Compound & Symmetry & Case & Functional & Remark & Result & expt. \\
\hline
LaCO & #12 & substitutional fluorine on the oxygen site, at the chemical potential limit most favorable to the defect & r²SCAN with HSE06 band edges & further charges may be stable & formation energy (EF = Eg/2) -1.10 eV & - \\
CrOSe & #12 & - & r2SCAN meta-GGA & - & distance between the nearest chromium and oxygen atoms 1.98 Å; distance between nearest selenium atoms 2.36 Å & - \\
ZnTiO3 & P-1 & - & r2SCAN meta-GGA & - & elastic tensor component C11 169 GPa; elastic tensor component C12 41.2 GPa; elastic tensor component C13 47.3 GPa; elastic tensor component C22 129 GPa; elastic tensor component C23 49.5 GPa; elastic tensor component C33 83.4 GPa & - \\
Nd5Sb3 & P63/mcm & - & r²SCAN+rVV10 & - & imaginary dielectric function ε2 (interband only) at 0.5 eV 29; imaginary dielectric function ε2 (interband only) at 0.75 eV 13; imaginary dielectric function ε2 (interband only) at 1 eV 12; imaginary dielectric function ε2 (interband only) at 1.25 eV 15; imaginary dielectric function ε2 (interband only) at 1.5 eV 16; imaginary dielectric function ε2 (interband only) at 2 eV 11 & - \\
Ca2Co2O5 & #123 & - & MACE-MPA-0 (machine-learned potential) & not the ground state & atomic volume 11.9 A^3/atom & Ca2Co2O5 (Pbcm): volume = 12.01 Å³/atom (300 K, diffraction) \\
Cd6BeS3Te4 & #160 & - & PET-MAD-S 1.6 (machine-learned potential) & - & shear modulus (VRH average) 16.57 GPa; Hill Young's modulus EH 44.53 GPa; C11 71.38 GPa; C12 34.65 GPa; C13 32.14 GPa; C33 87.64 GPa & - \\
Ba3PtIn3Sn2 & #189 & - & r2SCAN meta-GGA & - & DOS at the Fermi level 0.56 per eV per atom & - \\
Fm-3m Rh(111) on R-3m PtTe(0001) & - & - & r²SCAN+rVV10 & - & separation work 2.17 J/m²; d_min (film–substrate) 2.51 Å; work function of the film minus that of the substrate 0.48 eV & - \\
In3AsSb2 & P-3m1 & - & HSE06 hybrid DFT & - & calculated bandgap 0.00 eV & - \\
MgHgSn2As4 & I-4 & at 600 K & r²SCAN+rVV10 & - & lattice thermal conductivity (kL) 1.0 W/m-K; κL (isotopically pure) 1.0 W/m-K; phonon thermal conductivity for a grain size of 100 nm 0.71 W/m-K; thermal diffusivity of the lattice 0.71 mm²/s; CV 1.47 MJ/(m³ K); heat-capacity-weighted anharmonic linewidth-to-frequency ratio in percent 4.8 & - \\
TaNiCuAl & #216 & - & MACE-MPA-0 (machine-learned potential) & - & incompressibility 199 GPa & - \\
AlC6As & P63mc & - & r2SCAN meta-GGA & - & incompressibility 33 GPa & - \\
Sc5TiN6 & #12 & (1 0 -1)-oriented surface, terminated by Sc5TiN6 over Sc5TiN6 & r2SCAN meta-GGA & - & electron work function 2.55 eV & - \\
Ni2S3 & R-3c & - & HSE06 hybrid DFT & - & largest absolute integrated magnetization in any Ni atomic sphere 1.06 Bohr magnetons & - \\
melt-quenched amorphous Al25Hf12.5O62.5 & - & interstitial carbon atom, site-averaged, EF at VBM, referenced to graphite & r2SCAN meta-GGA & the same calculation in HSE06 failed its lab check; a learned potential made the glass & formation energy of the -2 charge state 10.44 eV; formation energy of the -3 charge state 14.09 eV; formation energy of the -4 charge state 17.01 eV & - \\
La3AuS6 & #2 & - & r²SCAN+rVV10 & - & incompressibility 60 GPa & - \\
alpha-calcium & - & (1 1 0)-oriented surface, terminated by half a layer of Ca over Ca & r2SCAN meta-GGA & - & directionally averaged tensile surface stress 0.3 N/m & - \\
Ba2CuIr3O12 & P-1 & - & r²SCAN+U & - & DOS at the Fermi level (SOC included) 0.34 per eV per atom & - \\
Sr2CoScO6 & #12 & - & r²SCAN+U & - & average net Bader charge per Sr atom 1.63 e; average net Bader charge per Co atom 1.78 e; average net Bader charge per Sc atom 2.05 e; average net Bader charge per O atom -1.18 e & - \\
InAsS3 & #62 & native arsenic interstitial, at the chemical potential limit most favorable to the defect & r²SCAN+rVV10 with HSE06 band edges & - & formation energy (charge +3, Fermi level at VBM) -2.29 eV; formation energy (charge +2, Fermi level at VBM) -0.85 eV; formation energy (charge +1, Fermi level at VBM) 0.59 eV & - \\
rhombohedral silver bismuth selenide & - & (10-11)-oriented surface, terminated by half a layer of Bi over Se & r2SCAN meta-GGA & - & calculated surface bandgap Eg 0.49 eV & - \\
SrAg3In & #8 & - & r2SCAN meta-GGA & - & unsigned quadrupole coupling constant (QCC) of In 163 MHz; highest zero-field quadrupole resonance frequency of the In nuclei 26.5 MHz & - \\
AgAuO2H2 & #1 & - & r²SCAN+rVV10 & - & density ρ 8.12 g/cc; ΔE vs. competing phases 34 meV atom⁻¹; cohesive energy per atom 3.49 eV per atom; electronic density of states at the Fermi level N(EF) 0.05 per eV per atom & - \\
Co2Pt2Ni3 & #166 & (11-20)-oriented surface, 5.2 Å thick layer & EAM (force field) & - & surface energy per unit area 2.40 J/m² & - \\